Calculated properties

r2SCAN meta-GGA gives Y3Au3Bi4 (space group I-43d) a net magnetic moment of 0.00 μB per atom.
DFT (PBE) predicts that HfNbV4 (space group R-3m, No. 166) has a net magnetic moment of 0.00 μB per atom.
r2SCAN meta-GGA predicts that La2CuGaO6 (space group I4/m) has a net magnetic moment of 0.00 μB per atom.
r2SCAN meta-GGA gives Heusler Ni2MnSb (space group Fm-3m, No. 225) a net magnetic moment of 1.08 μB per atom. In experiments on it, the saturation moment per atom is 0.8175 μB (low-temperature magnetization).
r2SCAN+rVV10 predicts that CeBi2O4Se (space group P4/mmm) has a net magnetic moment of 0.00 μB per atom.
r2SCAN+rVV10 predicts that LiTh4Sb2Te3 (space group P-3m1, No. 164) has a net magnetic moment of 0.00 μB per atom.
HSE06 hybrid DFT predicts that K3NaF4 (space group Pm-3m, No. 221) has a net magnetic moment of 0.00 μB per atom.
r2SCAN+rVV10 gives AcCl3 (space group P63/m, No. 176) a net magnetic moment of 0.00 μB per atom.